r2SCAN gives K3Ga4Al5 [I-4m2] a formation energy per atom of -0.14 eV per atom.
perturbation theory for the dielectric response (r2SCAN) gives γ-copper monoiodide [F-43m] a high-frequency dielectric constant ε<sub>∞</sub> used in the polaron model of 5.76.
HSE06 gives Fr<sub>2</sub>GeH<sub>6</sub> [P6<sub>3</sub>mc] a computed energy band gap of 3.58 eV.
r2SCAN predicts that BaAg2S2 [I41/amd] has a density of 5.17 g cm⁻³ and a cohesive energy of the solid of 3.81 eV per atom.
r2SCAN+rVV10 gives LaBi2Te2F2 [R-3m] a density of 7.48 g cm⁻³, an E<sub>hull</sub> (compound itself excluded from the hull) of 32 meV/atom and a cohesive energy of the solid of 4.34 eV per atom.
r2SCAN predicts that Pd<sub>13</sub>Te<sub>5</sub> [I4/m] has a volume of 17.8 Å³ per atom.
r2SCAN predicts that Po<sub>3</sub>TeO<sub>9</sub> [R-3] has an optical permittivity ε<sub>opt</sub> of 5.50.
PBEsol predicts that osbornite (titanium(III) nitride) has a volume of 9.3 Å³ per atom. In experiments on it, the volume is 9.49 Å³/atom (diffraction).
r2SCAN+rVV10 gives potassium triborate [Cm] (remark: without LO-TO splitting) a highest Γ-point phonon frequency of 1467 cm^-1.
r2SCAN+rVV10 gives Ba<sub>3</sub>Zr<sub>2</sub>S<sub>7</sub> [I4/mmm] a density of 4.26 g cm⁻³, an E<sub>hull</sub> (compound itself excluded from the hull) of 7 meV/atom and a cohesive energy of the solid of 5.55 eV per atom.
PBEsol+DMFT at 600 K with a fixed double counting predicts that Co<sub>3</sub>Ni<sub>2</sub>Zn [P4/mmm] (double counting: fixed, kelvin: 600) has a DMFT magnetic-ion character of the band-edge states (lesser of the two edge values, 0 if there is no gap or a broad band defines it) of 0.0 %.
WC predicts that rhombohedral elemental antimony [R-3m] (biaxially strained by +1% in the (10-10) plane) (remark: doubtful) has a DOS near E<sub>F</sub> (about ±0.2 eV) of 0.081 states/eV per atom.
PET-OMAD-S (machine-learned potential) gives metallic silver [Fm-3m] an isotropic shear modulus μ (Hill approximation) of 40.62 GPa, a Hill-averaged Young's modulus of 108.8 GPa, a C<sub>11</sub> of 148.2 GPa, a C<sub>12</sub> of 94.60 GPa, a C<sub>44</sub> of 53.71 GPa and a highest Γ-point phonon frequency of the simulation cell of 174.1 cm^-1. Measurements on Ag (Fm-3m) find a shear modulus of 29 GPa (polycrystal, cast block, average over directions, torsion), a Young's modulus of 76 GPa (fcc), a C11 of 124 GPa (single crystal, 300 K), a C12 of 93.4 GPa (single crystal, 293 K) and a C44 of 43.7 GPa (single crystal, 293 K, isothermal).
r2SCAN gives MgGa2N2 [P63/mmc] a high-frequency dielectric constant ε<sub>∞</sub> (r2SCAN) of 6.58.
PBEsol gives Al3As2Sb [I-4m2] a polycrystalline transverse sound velocity of 2.989 km s⁻¹ and a θ<sub>D</sub> from the mean sound velocity of 338.9 K.
GW (G0W0@r2SCAN) gives Ba<sub>2</sub>WO<sub>3</sub>F<sub>4</sub> [Cc] a computed energy band gap of 6.27 eV.